First-principles data

When Fe3RhF12 in R-3c is calculated with r2SCAN+U, the V/N is 12.3 Å³/atom.

When ScInO3 in R-3 ((0001) plane strained biaxially by -1%) is calculated with MACE-MPA-0 (machine-learned potential), the V/N is 13.4 Å³/atom.

We ran PBE on PaRuSbAs in P4/nmm and found that its V/N is 20.8 Å³/atom.

When HgZn3Al2 in P63/mmc is calculated with r²SCAN, the ΔEf is 0.11 eV/atom.

We ran PBE on Cs3BiBr6 in R-3c and found that its V/N is 48.4 Å³/atom.

We ran Slack's formula on r2SCAN+rVV10's elastic constants on Lu2I3Cl3 in R32 and found that its κL (Slack, 300 K) is 0.1 W/(m K).

We ran r²SCAN on Ta2Si in I4/mcm and found that its intrinsic resistivity at 300 K is 35.2 μΩ cm. In experiments on it, the resistivity is 124 μΩ cm (293 K).

When Si(CN2)2 in P-4n2 is calculated with HSE06, the calculated band-gap energy is 5.73 eV.

When PdPb in P63/mmc (wavelength: 633, thickness: 10) is calculated with PBEsol, for the best-conducting or the mean polarisation, the energy of the first plasmon for the polarisation of highest conductivity or averaged over polarisations is 8.41 eV.

When w-BN is calculated with PBE, the V/N is 6.0 Å³/atom. As measured, BN (F-43m) has a volume of 5.91 Å³/atom (diffraction).

When a 2D form of BiSbS3 in C2/m (2 monolayers) is calculated with r2SCAN+D3(BJ) (remark: doubtful: it includes the strain energy of another functional's geometry), the cleavage energy Ecl is 0.29 J/m2.

We ran PBE+D3(BJ) on a 2D form of GeSe2 (parallel-stacked bilayer, Se on top of Se) and found that its bilayer E_bind per unit area is 0.238 J/m2.

When InAlN2 in R3m is calculated with optB86b-vdW, the hole effective mass (harmonic mean over directions) is 0.357 mₑ.

We ran PBEsol on Pt2Ga3 in P-3m1 and found that its V/N is 16.3 Å³/atom. As measured, it has a volume of 15.95 Å³/atom (diffraction).

We ran linear response in r2SCAN on YPtSi3 in I4mm and found that its EPC constant λ calculated with r2SCAN is 0.76.

We ran r2SCAN+U on Mn2(SO4)3 in P21/c (remark: the magnetic order is undecided) and found that its magnetic moment is 0.47 μ_B/atom.

We ran HSE06 on SiO2 in C2/m and found that its calculated band-gap energy is 7.23 eV. Experimentally, SiO2 (amorphous, fused silica) has a band gap of 9.0 eV (298 K).

We ran PBEsol on rutile TiO2 in P42/mnm and found that its mean electronic dielectric constant ε∞ is 7.957 and its directionally averaged long-wavelength refractive index is 2.821. In experiments on it, the electronic permittivity is 6.34 (average over crystal directions) and the refractive index is 2.75 (rutile, visible light).

When HfSiC2 in P3m1 is calculated with r²SCAN, the unit-cell parameter a is 3.365 Å, the lattice parameter c is 5.339 Å, the theoretical density is 7.314 g/cm³ and the mean nearest-neighbour (NN) spacing is 1.946 Å.

We ran r2SCAN+rVV10 on HgCd in P6/mmm and found that its planar-surface αs is 19 %, its localized surface plasmon resonance quality factor −ε1/ε2 at 633 nm is 0.69 and its reflectance (633 nm) is 69 %.

When Co5(PO4)3 in P1 is calculated with r²SCAN, the theoretical density is 3.48 g/cm³ and the E_coh is 5.11 eV/atom.

We ran PBE on Al2GaN3 in Immm and found that its hole effective mass (harmonic mean over directions) is 0.710 mₑ.

When BeZnSeTe in P3m1 (-1.5% biaxial strain in the (0001) plane, other dimensions held) is calculated with optB86b-vdW+U, the calculated band-gap energy is 1.51 eV.

We ran PBEsol on Zr4VC5 in R-3m and found that its density of states within about 0.4 eV of the Fermi energy is 0.289 states/eV per atom.